Computed values

Ge2Mo3V3 in R32, no. 155; r2SCAN; computed band gap 0.00 eV
ordered CdS0.5Se0.5 in P-4m2, no. 115; revTPSS; volume 27.4 Å³ per atom
body-centered tetragonal In; rSCAN; volume 26.3 Å³ per atom [experimental value: volume 26.14 Å³/atom (diffraction)]
rock-salt SrTe in Fm-3m, +3.6% biaxial strain in the (111) plane, other dimensions held; LDA; energy relative to the unstrained cell 20.86 meV/atom; mean in-plane stress, positive in tension 2.784 GPa
NiMn2F6 in P-31m; r2SCAN+U; energy of formation -2.69 eV per atom
AlO4W in C2/m, no. 12; r2SCAN+D4; volume 9.8 Å³ per atom [experimental value: volume 9.78 Å³/atom (diffraction)]
LaOSe2V in C2/m, no. 12; r2SCAN+rVV10; density 6.31 g/cm³; energy above competing phases -1 meV/atom; cohesive energy 5.74 eV/atom
Ba2LuNbO6 in Fm-3m, no. 225; r2SCAN; computed band gap 3.47 eV
alpha-F2Pb, gap: HSE06, wavelength: 589, thickness: 500; an independent-particle absorption spectrum with spin-orbit coupling (PBE, with HSE06's shift); computed height of the onset of absorption above the band gap with spin-orbit coupling 0.32 eV; spread of the onset of absorption between polarisations with spin-orbit coupling 0.03 eV; absorption coefficient at 589 nm with spin-orbit coupling 0.00 per μm; limiting solar efficiency of a film 500 nm thick with spin-orbit coupling 0.0 %; refractive index at 589 nm with spin-orbit coupling 1.98; birefringence at 589 nm with spin-orbit coupling 0.021
CHfNTa in P4/mmm, no. 123; PET-OMAD-S (machine-learned potential); elastic constant C44 100.6 GPa; Poisson's ratio (Hill average) 0.264; longitudinal speed of sound in a polycrystal 5.763 km/s; transverse speed of sound in a polycrystal 3.263 km/s; elastic Debye temperature 483.1 K
RhSbSc in Pnma, no. 62; r2SCAN; density 7.77 g/cm³; cohesive energy 4.99 eV/atom; states at Fermi level 0.43 per eV per atom
o-PSi, sheet, 2 layers; PBE+D3(BJ); cleavage energy 0.38 J/m²
Na2SiO3 in Cmc21, -2.4% biaxial strain in the (010) plane; PET-MAD-S 1.6 (machine-learned potential); energy relative to the unstrained cell 5.705 meV/atom; mean in-plane stress, positive in tension -3.073 GPa
Ruddlesden-Popper Ba2SnO4 in I4/mmm, at 3 GPa; PBE0@PBE; computed smallest direct gap 5.725 eV
AlBaCrP2 in P42/mmc, no. 131; r2SCAN; energy of formation -0.87 eV per atom
GaInSeTe in P3m1, no. 156, +1.8% shear strain between [11-20] and [1-100]; PBE+D3(BJ); hole mass (harmonic mean over directions) 0.120 m_e; energy relative to the unstrained cell 0.721 meV/atom; shear stress 0.434 GPa